When Cs4AgF5 (I4) is calculated with r²SCAN, the calculated density is 4.99 g/cm^3, the decomposition energy ΔEd (compound minus competing phases) is 52 meV/atom and the cohesion energy is 3.48 eV atom⁻¹.
When CuTeSCl (P2_1/c) is calculated with r2SCAN+rVV10, the net magnetic moment μ is 0.00 μ_B/atom.
When TiWO2(PO4)2 (P4/n) is calculated with r2SCAN+rVV10, the calculated density is 4.79 g/cm^3, the decomposition energy ΔEd (compound minus competing phases) is 8 meV/atom and the cohesion energy is 6.10 eV atom⁻¹.
We ran r²SCAN on ThZr2GeO8 (I-42m) and found that its net magnetic moment μ is 0.00 μ_B/atom.
When Sr2ThMn2As4 (C2/m) is calculated with r²SCAN, the electron DOS mass is 0.56 m_0, the effective electron mass mn* in the direction of lowest mass is 0.25 m_0, the effective electron mass mn* in the direction of largest mass is 2.55 m_0, the interband spacing to the next-higher band at the electron band edge is 0.81 eV, the hole density-of-states effective mass is 1.08 m_0 and the effective hole mass mh* along the direction of smallest mass is 0.27 m_0.
We ran r²SCAN on Th4AsP2 (I-42d) and found that its mean atomic volume is 25.1 Å^3/atom.
In the lab, Rb (Im-3m) shows a volume of 88.70 Å³/atom (90 K, diffraction). We ran PBEsol+SOC on body-centered cubic Rb and found that its mean atomic volume is 86.2 Å^3/atom.
When RhIr (C2/m) is calculated with r²SCAN, the net magnetic moment μ is 0.00 μ_B/atom.
When CaCd (R-3m) is calculated with GGA-PBEsol, the computed energy gap is 0.00 eV.
We ran PBEsol on Si: silicon with 1 B added and 4 Si removed, in charge state −2, structure ee2568 and found that its E_rel (start = 0) is -0.67 eV.
We ran r²SCAN on Li2Pd3Cu (P-3m1) and found that its net magnetic moment μ is 0.00 μ_B/atom.
We ran r²SCAN on Mn4Si (I4/m) and found that its energy gain of the FM state over the most stable alternative spin configuration is -208.9 meV per magnetic atom.